Simulation summary

[GGA-PBEsol] Al2Mo3O12 [P2_1/c]: calculated electronic band gap = 3.8 eV
[r²SCAN] CaHg2 [P6/mmm]: calculated electronic band gap = 0.0 eV
[DD-RSH-CAM+SOC] ordered Mo0.5W0.5Se1.75S0.25 [Cm], -1.5% axial strain along [001] at fixed cross-section: calculated electronic band gap = 1.2 eV
[HSE06+D3] CSe2 [R-3c], under 1 GPa pressure: calculated electronic band gap = 2.8 eV
[AK13] delafossite ScCuO2 [R-3m], uniaxial [0001] strain of -1.2%: calculated electronic band gap = 2.7 eV; vs experiment: unstrained ScCuO2 (3-layer polytype, R-3m): optical gap = 3.88 eV (powder, UV-vis absorption spectra)
[GGA-PBEsol] TaWGe [P-62m], (10-10) surface, 12.2 Å film: calculated electronic band gap = 0.0 eV
[vdW-DF2] Ta7Mo [Cmmm]: calculated electronic band gap = 0.0 eV
[HSE] Y2CrO6 [I-42m]: calculated electronic band gap = 3.7 eV
[HSE06+D3] NOIF4 [I4cm], at 3 GPa: calculated electronic band gap = 2.2 eV
[r²SCAN] ZrCoGe2 [P4/nmm]: calculated electronic band gap = 0.0 eV
[B1WC] C10H8BrSb3O2 [P2_1/m]: calculated electronic band gap = 1.0 eV
[HSE] Pu2TcN3 [Immm]: calculated electronic band gap = 0.0 eV